DFT (PBEsol) predicts that a Li dopant on a Zn site in K4ZnAsP (R3m) (substitution level 1/4) has an a of 5.596 Å, a lattice constant c of 26.64 Å, an average bond length at the dopant site (2 nearest neighbors) of 2.360 Å and a ΔV_atom/V_atom of 0.755 %. DFT (PBE) predicts that Ba (Fm-3m) has a V/N of 63.9 A^3/atom. Experimentally, Ba (Im-3m) has a volume of 63.44 Å³/atom (300 K, diffraction). DFT-LDA gives GeC (germanium carbide) (R-3m) (under uniaxial strain of +3% in the [1-100] direction) a calculated band gap Eg of 0.52 eV. DFT (PBEsol) gives WMoC (I-4m2) a DOS near EF (about ±0.2 eV) of 0.411 states/eV per atom, a Voigt–Reuss–Hill shear modulus of 192.1 GPa, a VRH-averaged elastic modulus E of 479.6 GPa, a second-order elastic constant C11 of 714.9 GPa, a second-order elastic constant C12 of 112.3 GPa and a second-order elastic constant C13 of 174.0 GPa. r²SCAN+rVV10 gives Na2Li2CaP2 (R-3m) a net magnetization of 0.00 μB per atom. DFT (PBE) gives KBiHf2O6 (P21/m) a V/N of 14.0 A^3/atom. HSE06 hybrid DFT predicts that TaNbO3Cl4 (P1) has a calculated Eg (direct) of 3.87 eV. r²SCAN+rVV10 gives UPd2Ge2 (I4/mmm) a ΔHf of -0.59 eV per atom.